Simulation summary

r2SCAN gives Al3PtZr2 (space group P6_3/mmc) a cell volume per atom of 17 Å³/atom. In the lab, CdYb2S4 (Fd-3m) shows a volume of 24.24 Å³/atom (diffraction). LDA predicts that spinel CdYb2S4 has a cell volume per atom of 23 Å³/atom. r2SCAN predicts that WNa3O4F (space group Pnma) has a cell volume per atom of 15 Å³/atom. r2SCAN+D4 gives MgHg2Zn3S6 (space group P3m1) (at 0.5 GPa) a cell volume per atom of 22 Å³/atom. SOGGA predicts that Ru2CuAl3 (space group Cmmm) has a cell volume per atom of 13 Å³/atom. r2SCAN+U predicts that SnMnZnO4 (space group P4_122) has a cell volume per atom of 12 Å³/atom. r2SCAN gives TiMg2B6 (space group Pbam) a cell volume per atom of 10 Å³/atom. PBEsol predicts that FeMnH2 (space group P4/mmm) has a cell volume per atom of 6 Å³/atom. r2SCAN+D4 gives Cd3BaTe4 (space group P4/mmm) a cell volume per atom of 32 Å³/atom. r2SCAN predicts that a random solid solution of Cu0.375Mg0.625O (space group Fm-3m) (remark: The cell didn't keep the structure that is given, since it was strained by 6%, so its values are those of a distorted form) has a cell volume per atom of 9 Å³/atom. r2SCAN predicts that MgY2CaO (space group P4/mmm) has a cell volume per atom of 23 Å³/atom. r2SCAN gives Ni7Ca3C2 (space group R-3m) a cell volume per atom of 13 Å³/atom. r2SCAN gives Mg2HfSn (space group P4/mmm) a cell volume per atom of 21 Å³/atom. r2SCAN predicts that PbNi2Si (space group Pbcm) has a cell volume per atom of 15 Å³/atom. rMS-RPBEl gives Ni2YP2 (space group P4/nmm) a cell volume per atom of 14 Å³/atom. r2SCAN predicts that Mg2Ca2AsTe2Cl (space group Imm2) has a cell volume per atom of 27 Å³/atom. r2SCAN predicts that Zn2Hg2SeS3 (space group C2) has a cell volume per atom of 23 Å³/atom. r2SCAN predicts that SnGaAu2Sr (space group I-4m2) has a cell volume per atom of 24 Å³/atom. r2SCAN gives EuRhIrSi2 (space group I-4m2) a cell volume per atom of 17 Å³/atom. rMS-RPBEl gives CdPt2Sc (space group P4/mmm) a cell volume per atom of 17 Å³/atom. LDA predicts that CuNiRuTa (space group Pmmm) (-0.8% biaxial strain parallel to (001)) has a cell volume per atom of 13 Å³/atom. HISS predicts that Cu3Mg2Si (space group R-3m) has a cell volume per atom of 14 Å³/atom. PBEsol+D3(BJ) predicts that Cs2ZnCl4 (space group I4/mmm) has a cell volume per atom of 28 Å³/atom. PBEsol predicts that AlAgYLa (space group F-43m) has a cell volume per atom of 25 Å³/atom. PET-OMat-S (machine-learned potential) gives Ni3PtSiGe (space group P-6m2) a cell volume per atom of 13 Å³/atom. PBEsol predicts that WMoO6 (space group Cmmm) has a cell volume per atom of 15 Å³/atom. PBEsol predicts that NiIrMo2Si2 (space group F-43m) (at 4 gigapascals) has a cell volume per atom of 15 Å³/atom. PBEsol gives Nb5Ru3 (space group P4/mmm) a cell volume per atom of 16 Å³/atom. GFN1-xTB (tight binding) gives Pb2SnSi13 (space group P-42m) (+2.4% biaxial strain parallel to (001)) a cell volume per atom of 25 Å³/atom. PET-OMat-S (machine-learned potential) gives Ag4SnSb (space group P4/mmm) a cell volume per atom of 21 Å³/atom. r2SCAN predicts that Nb2HfSi2 (space group P4/mbm) has a cell volume per atom of 16 Å³/atom. r2SCAN predicts that Ca3Sr2 (space group Fdd2) has a cell volume per atom of 48 Å³/atom.